Calculated properties

r2SCAN+rVV10 predicts that nickel(II) telluride (P6₃/mmc) (constrained to the PdTe lattice) has a density of states within about 0.2 eV of the Fermi energy of 0.716 states/eV per atom, a mean magnitude of the group velocity on the Fermi surface of 4.315 10⁵ m/s and a largest single-site spin moment (m_max) of 0.001 μ_B. GGA-PBE gives BeBC (P-3m1) an E_form of 0.14 eV per atom. As measured, Ag2F (P-3m1) has a resistivity of 90.9 μΩ cm (in the basal plane, 295 K, conductivity, along metallic layers). r²SCAN predicts that silver subfluoride (Ag₂F) (P-3m1) has a phonon-limited in-plane resistivity ρab at 300 K of 10.89 uOhm cm, a phonon-limited resistivity along the c axis at 300 K of 78.83 uOhm cm, an electron-phonon coupling constant λ of 0.291 and a mean free path of electrons at 300 K of 15.86 nm. As measured, NaNbO3 (Pbcm) has a band gap of 3.4 eV (photoconductivity). HSE gives ilmenite sodium niobate a calculated E_gap of 5.76 eV. r²SCAN predicts that chromium dinitride (P6₃/mmc) has a density of 5.69 g/cc, an energy above the convex hull of competing phases of 235 meV/atom and a crystal binding energy relative to isolated atoms of 4.70 eV per atom. GGA-PBE gives ScLiS₂ (R-3m) a calculated E_gap of 1.50 eV. r2SCAN+rVV10 predicts that Mg₃Ge₂H₆Cl₈ (P-3) has a density of 2.09 g/cc, an energy above the convex hull of competing phases of 47 meV/atom and a crystal binding energy relative to isolated atoms of 3.17 eV per atom. As measured, Al0.5In0.5P (alloy, F-43m) has a smallest direct gap of 2.69 eV (film, 5 K). GGA-PBEsol predicts that AlInP₂ (P3m1) (-0.8% (0001) biaxial strain) has a calculated E_gap of 1.30 eV. r²SCAN predicts that Pb₂Sr₃Tl₂F₁₂ (Cm) has a calculated E_gap of 4.20 eV. GGA-PBEsol predicts that ZnMgO₂ (P3m1) has a volume of 11.9 Å³ per atom. r²SCAN predicts that CsLaNb2O7 (Pmc21) has a net magnetic moment μ of 0.00 Bohr magnetons per atom. r²SCAN predicts that Ga₈CuZr₂ (P4/mmm) has a density of 7.22 g/cc, an energy above the convex hull of competing phases of 66 meV/atom, a crystal binding energy relative to isolated atoms of 3.79 eV per atom and a total DOS at the Fermi energy of 0.31 per eV per atom. Experiment gives CuCl (nantokite, F-43m) a formation enthalpy of -137.2 kJ/mol (298 K). GGA-PBEsol gives copper(I) chloride (P4/nmm) an E_form of -0.39 eV per atom. r2SCAN+rVV10 predicts that Bi₃Li (P4/mmm) has a density of 9.20 g/cc, an energy above the convex hull of competing phases of 43 meV/atom, a crystal binding energy relative to isolated atoms of 2.48 eV per atom and a total DOS at the Fermi energy of 0.43 per eV per atom. Boltzmann equation in r2SCAN, with Y's mass set to 165 gives PrYO2Te (P4/nmm) (temperature: 300, mass of: Y, mass: 165.0) a coherence fraction κC/(κP + κC) at 300 K from r2SCAN BTE calculations with one element's mass modified of 4 %, a r2SCAN BTE 4ph share of heat-carrying phonon scattering at T = 300 K with mass substitution on one element of 11 % and a phonon mean free path at 50% cumulative lattice thermal conductivity at 300 K (BTE, r2SCAN, one element's mass changed) of 6.1 nm. r²SCAN predicts that RaAu (Fm-3m) has a volume of 39.7 Å³ per atom.